Calculated properties

HSE06 hybrid DFT predicts that V5Ga2P (I4/mcm) has a calculated energy band gap of 0.0 eV.
HSE06 + SOC gives the junction between GaAs and AlxGa1−xAs (x = 0.375), strained to GaAs (001) a conduction band lineup (Al0.375Ga0.625As measured from GaAs) of 0.293 eV, a valence band lineup (GaAs measured from Al0.375Ga0.625As) of 0.216 eV, a calculated energy gap of GaAs of 1.30 eV and a calculated energy gap of Al0.375Ga0.625As of 1.81 eV.
r2SCAN meta-GGA predicts that Mg2AuAl (P63/mmc) has a mean atoms-in-molecules (AIM) charge on Mg of 1.53 e, a mean atoms-in-molecules (AIM) charge on Au of -4.25 e and a mean atoms-in-molecules (AIM) charge on Al of 1.18 e.
r2SCAN and HSE06 gives Mg2MnN3 (Cmc21) a highest electromechanical coupling k² in the thickness-shear mode of 60.5 %, a largest effective e31 of a substrate-clamped film of 5.43 C m⁻² and a max. energy harvesting FoM of 101 GPa.
r2SCAN meta-GGA predicts that monoclinic AlFe3 (P2/m) has a local magnetic moment on Al of -0.11 μ_B.
r2SCAN+rVV10 predicts that Ba2AuAs2 (C2/m) has a fraction of incident sunlight absorbed by an opaque specimen of 61 %, a daylight transmission at 10 nm thickness of 33 %, a width of the hyperbolic frequency range of 0.00 eV and an average interband dielectric loss factor ε″ over the 800–2500 nm band of 5.3.
r2SCAN + SOC gives electron carriers in rhombohedral SrLi4P2 (R-3m) a thermoelectric power at 600 K and a carrier density of 1e+18 cm⁻³ of -617 μV K⁻¹, a thermoelectric power at 600 K and a carrier density of 1e+19 cm⁻³ of -420 μV K⁻¹, a thermoelectric power at 600 K and a carrier density of 1e+20 cm⁻³ of -229 μV K⁻¹ and a thermoelectric power at 600 K and a carrier density of 1e+21 cm⁻³ of -82 μV K⁻¹.
r2SCAN shifted to the HSE06 gap gives orthorhombic PbNa2O2 (Pbcn) a refractive index for 589 nm light polarised parallel to the a-axis of 2.11, a RI at 589 nm (along b) of 2.17 and a refractive index nc at 589 nm of 2.17.
r2SCAN meta-GGA gives Fe3Ni (P4/mmm) a main component Vzz of the EFG tensor at Ni of -0.01 ×10²¹ V/m².
r2SCAN meta-GGA predicts that Cs2AuF6 (C2/m) has an electron effective mass m* of 15.00 m_e.
r2SCAN+rVV10 gives R-3c Ti2O3(0001) on R-3m Sb2Te3(0001) a minimum distance across the interface d_min of 2.69 Å.
r2SCAN meta-GGA predicts that tetragonal In2AgBa4 (I4/mmm) has a ΔE_hull of 67 meV/atom, an E_coh per atom of 2.62 eV per atom and a ρ of 4.97 g/cm^3.
DFT-LDA predicts that cubic Cr2ZnO4 (Fd-3m) has a shear modulus of a randomly oriented polycrystal of 55.4 GPa, an effective isotropic Young modulus Y of 153 GPa, a Poisson's ratio (polycrystalline average) of 0.381, an elastic tensor component C11 of 284 GPa, an elastic tensor component C12 of 179 GPa and an elastic tensor component C13 of 179 GPa.
DFT (PBEsol) predicts that Rh4Ni5 (I4/mmm) has a formation energy of 0.0 eV per atom.
PBEsol with ACBN0's U's predicts that tetragonal MoVO5 (P4/n) (r2SCAN+U+rVV10 relaxed structure) has a calculated energy band gap of 0.7 eV. In experiments on MoVO5 (P4/n), the optical gap is 0.9 eV (direct allowed extrapolation, lower of two edges, photoacoustic spectroscopy).
r2SCAN+D3(BJ) gives Sn3Se4Te2 (P-3m1) (-1.6% uniaxial strain along [11-20]) (remark: without LO-TO splitting) a highest Γ-point phonon frequency of 246 cm⁻¹.
r2SCAN meta-GGA gives Na2Pd3S4 (Fddd) a hole mass along the a-axis of 1.6 m_e, a hole effective mass along [010] of 1.6 m_e and a hole eff. mass (c direction) of 7.5 m_e.
r2SCAN meta-GGA predicts that Al2GeO4 (Ama2) (at 600 K) has a phonon thermal conductivity of 5.3 W/(m·K), a lattice thermal conductivity κ_pure of isotopically pure material of 5.3 W/(m·K), a lattice thermal conductivity including grain-boundary scattering (100 nm grains) of 3.9 W/(m·K), a lattice thermal diffusivity of 2.0 mm²/s, an isochoric volumetric heat capacity of 2.69 MJ/(m³ K) and a heat-capacity-weighted anharmonic linewidth (% of frequency) of 2.8.
DFT-LDA predicts that monoclinic GaZnAgSe3 (Cm) has an atomic volume of 23 Å3/atom.
r2SCAN meta-GGA predicts that trigonal Na2GeTeO6 (P-31c) has an atomic volume of 12 Å3/atom. Experimentally, it has a volume of 11.96 Å³/atom (diffraction).
r2SCAN with HSE06 band edges gives an oxygen interstitial in NiAs-type BaO (P63/mmc) a ZPL (e⁻ capture at q = -1) of 2.21 eV, a relaxation energy E_rel (electron capture, initial charge -1) of 1.44 eV, an average phonon energy for electron capture in charge state -1 of 47 meV and a lower limit of the Huang-Rhys parameter for electron capture at q = -1 of 30.6.
r2SCAN meta-GGA predicts that α-Cd3TeO6 has a magnetic moment per atom of 0.0 Bohr magnetons per atom.
HSE06 + SOC gives holes in Sr2Ta2O7 (Cmc21) a thermoelectric power at 600 K and a carrier density of 1e+18 cm⁻³ of 772 μV K⁻¹, a thermoelectric power at 600 K and a carrier density of 1e+19 cm⁻³ of 573 μV K⁻¹, a thermoelectric power at 600 K and a carrier density of 1e+20 cm⁻³ of 376 μV K⁻¹ and a thermoelectric power at 600 K and a carrier density of 1e+21 cm⁻³ of 186 μV K⁻¹.
r2SCAN meta-GGA predicts that orthorhombic TaTiZr4N6 (Amm2) ((100)-plane biaxial strain: -1%) has a largest Ti–ligand distance in the first coordination shell of 2.224 Å and a strain perpendicular to the (100) plane of 0.519 %.